[PET-MAD-S 1.6 (machine-learned potential)] AuGa4Sb in No. 166 (remark: without LO-TO splitting): top zone-centre optical mode = 169 cm⁻¹
[HSEsol] wurtzite CdSe in P63mc, -2% biaxial strain in the (10-10) plane (remark: without LO-TO splitting): top zone-centre optical mode = 198 cm⁻¹
[PET-MAD-S 1.6 (machine-learned potential)] AlB2PAs2 in No. 44 (remark: without LO-TO splitting): top zone-centre optical mode = 684 cm⁻¹
[r2SCAN+U] In2CrSbO8 in Cmmm (remark: without LO-TO splitting): top zone-centre optical mode = 775 cm⁻¹
[r²SCAN] ordered In0.5Al0.5N in No. 26 (remark: without LO-TO splitting): top zone-centre optical mode = 724 cm⁻¹
[r²SCAN] Co2FeSi in Fm-3m (remark: without LO-TO splitting): top zone-centre optical mode = 331 cm⁻¹
[PBEsol] Al6NP2As3 in No. 156 (remark: without LO-TO splitting): top zone-centre optical mode = 685 cm⁻¹
[r²SCAN] LuBiO4 in No. 15 (remark: without LO-TO splitting): top zone-centre optical mode = 642 cm⁻¹
[r2SCANh] wolframite-type MgMoO4 in No. 13 (remark: without LO-TO splitting): top zone-centre optical mode = 924 cm⁻¹
[PBEsol+U] Ca2Ru7O18 in P-1 (remark: without LO-TO splitting): top zone-centre optical mode = 774 cm⁻¹
[SevenNet-0 (machine-learned potential)] Ni12AlSb3 in No. 123 (remark: without LO-TO splitting): top zone-centre optical mode = 295 cm⁻¹
[PBEsol] RbLi2As in R-3m (remark: without LO-TO splitting): top zone-centre optical mode = 433 cm⁻¹
[rev-vdW-DF2] chalcopyrite CuInS2 in I-42d (remark: without LO-TO splitting): top zone-centre optical mode = 308 cm⁻¹; vs experiment: highest zone-centre phonon 328 cm⁻¹ (infrared spectroscopy)
[PET-MAD-S 1.6 (machine-learned potential)] ZrPdAuSn in No. 216, lattice fixed to that of ZrPdCuSn (remark: without LO-TO splitting): top zone-centre optical mode = 180 cm⁻¹
[r2SCAN+rVV10] cubic K2SnBr6 in No. 225 (remark: has imaginary modes; without LO-TO splitting): top zone-centre optical mode = 221 cm⁻¹
[HSE06] Ni2AuGa in No. 123, +1.2% equibiaxial strain in (001) (remark: without LO-TO splitting): top zone-centre optical mode = 235 cm⁻¹